Computed values

With GGA-PBEsol, we obtain for AgCuF6 (space group P312) a lowest Γ-point phonon frequency excluding acoustic modes (imaginary reported as negative) of 132.5 1/cm. Calculations on trigonal HfZrC (space group P3m1) with HSE yield a lowest Γ-point phonon frequency excluding acoustic modes (imaginary reported as negative) of 156.7 1/cm. With PET-OMat-S (machine-learned potential), we obtain for orthorhombic Pd3MgO6 (space group Cmmm) a lowest Γ-point phonon frequency excluding acoustic modes (imaginary reported as negative) of 143.9 1/cm, an average lattice thermal conductivity at 300 K of 23.39 W/m·K and an average lattice thermal conductivity of the isotopically pure crystal at 300 K of 24.23 W/m·K. Calculations on cubic Sc2AlGa (space group Fm-3m) with r²SCAN yield a lowest Γ-point phonon frequency excluding acoustic modes (imaginary reported as negative) of 183.8 1/cm. Calculations on hexagonal RuGa2Al6 (space group P-62m) with r²SCAN yield a lowest Γ-point phonon frequency excluding acoustic modes (imaginary reported as negative) of 94.85 1/cm. With GGA-PBEsol, we obtain for tetragonal TaRu3Ge2 (space group P4/mmm) (uniaxial [001] strain of +1.6%) a lowest Γ-point phonon frequency excluding acoustic modes (imaginary reported as negative) of 81.52 1/cm. Calculations on trigonal BaIrPdO6 (space group P312) with r²SCAN yield a lowest Γ-point phonon frequency excluding acoustic modes (imaginary reported as negative) of 87.76 1/cm. With GGA-PBEsol, we obtain for SrMgS2O8 (space group R-3) a lowest Γ-point phonon frequency excluding acoustic modes (imaginary reported as negative) of 96.20 1/cm. With MACE-MPA-0 (machine-learned potential), we obtain for trigonal TiNi2P2 (space group P-3m1) a lowest Γ-point phonon frequency excluding acoustic modes (imaginary reported as negative) of 131.7 1/cm. With r²SCAN, we obtain for orthorhombic Si2CN4 (space group Aea2) (uniaxial [100] strain of -2.4%) a lowest Γ-point phonon frequency excluding acoustic modes (imaginary reported as negative) of 99.11 1/cm. Calculations on w-AlN with PET-OMat-S (machine-learned potential) yield a lowest Γ-point phonon frequency excluding acoustic modes (imaginary reported as negative) of 232.4 1/cm, an average lattice thermal conductivity at 300 K of 275.3 W/m·K, a κph(300 K) perpendicular to the c axis of 283.0 W/m·K, a lattice thermal conductivity in the c direction at 300 K of 259.9 W/m·K and an average lattice thermal conductivity of the isotopically pure crystal at 300 K of 275.6 W/m·K. Experimentally, it has a thermal conductivity of 180 W/(m K) (substrate ceramic), a thermal conductivity of 285 W/(m K) (295 K) and a thermal conductivity of 260 W/(m K) (substrate ceramic). Calculations on tetragonal La6MnZnN2 (space group I4/mmm) ((110) in-plane biaxial strain of +2.4%) with GGA-PBEsol yield a lowest Γ-point phonon frequency excluding acoustic modes (imaginary reported as negative) of 27.60 1/cm. Calculations on orthorhombic Ba5Mg (space group Cmmm) with HISS yield a lowest Γ-point phonon frequency excluding acoustic modes (imaginary reported as negative) of 22.96 1/cm. Calculations on BCl (space group P42/nmc) with DFT-LDA yield a lowest Γ-point phonon frequency excluding acoustic modes (imaginary reported as negative) of 15.93 1/cm. With GGA-PBEsol, we obtain for rhombohedral Al7P3As4 (space group R3m) a lowest Γ-point phonon frequency excluding acoustic modes (imaginary reported as negative) of 43.35 1/cm, an average electronic part of the relative permittivity of 8.963, an average lattice thermal conductivity at 300 K of 38.09 W/m·K, a κph(300 K) perpendicular to the c axis of 45.01 W/m·K, a lattice thermal conductivity in the c direction at 300 K of 24.27 W/m·K and an average lattice thermal conductivity of the isotopically pure crystal at 300 K of 38.09 W/m·K. Calculations on tetragonal Ba5In (space group P4/mmm) (+2.4% equibiaxial strain in (100), other strain components zero) with MACE-MPA-0 (machine-learned potential) yield a lowest Γ-point phonon frequency excluding acoustic modes (imaginary reported as negative) of 24.63 1/cm. Calculations on tetragonal HfZrSn2S8 (space group I-4m2) with GGA-PBEsol yield a lowest Γ-point phonon frequency excluding acoustic modes (imaginary reported as negative) of -59.28 1/cm. With r²SCAN, we obtain for wolframite-type InVO4 a lowest Γ-point phonon frequency excluding acoustic modes (imaginary reported as negative) of 92.89 1/cm. With HSE, we obtain for tetragonal MgZr2Al (space group P4/mmm) a lowest Γ-point phonon frequency excluding acoustic modes (imaginary reported as negative) of 152.4 1/cm. Calculations on Zn2SiO4 phase II (at 9 gigapascals) with GGA-PBEsol yield a lowest Γ-point phonon frequency excluding acoustic modes (imaginary reported as negative) of 82.55 1/cm, an average electronic part of the relative permittivity of 3.497, a mean long-wavelength refractive index of 1.870 and an optical birefringence (extraordinary minus ordinary) of -0.024. Experiment gives Zn2SiO4 (R-3) at ambient pressure a refractive index of 1.72. Experiment gives Zn2SiO4 (β) at ambient pressure a size of the birefringence of 0.009 (at 589 nm). Calculations on monoclinic Sr2Hf3S8 (space group C2/m) (at 2 gigapascals) with r²SCAN yield a lowest Γ-point phonon frequency excluding acoustic modes (imaginary reported as negative) of 61.20 1/cm, an average electronic part of the relative permittivity of 5.790 and a mean long-wavelength refractive index of 2.406. Calculations on cubic SrCaPtZn (space group F-43m) with GGA-PBEsol yield a lowest Γ-point phonon frequency excluding acoustic modes (imaginary reported as negative) of 60.22 1/cm, an electron-phonon interaction constant lambda of 0.575 and a conduction-electron mean free path at 300 K of 5.348 nm. Calculations on Y2NiZn (space group Amm2) with r²SCAN yield a lowest Γ-point phonon frequency excluding acoustic modes (imaginary reported as negative) of 100.5 1/cm. With PET-MAD-S 1.6 (machine-learned potential), we obtain for orthorhombic Cu2GeSe3 (space group Imm2) a lowest Γ-point phonon frequency excluding acoustic modes (imaginary reported as negative) of 55.58 1/cm.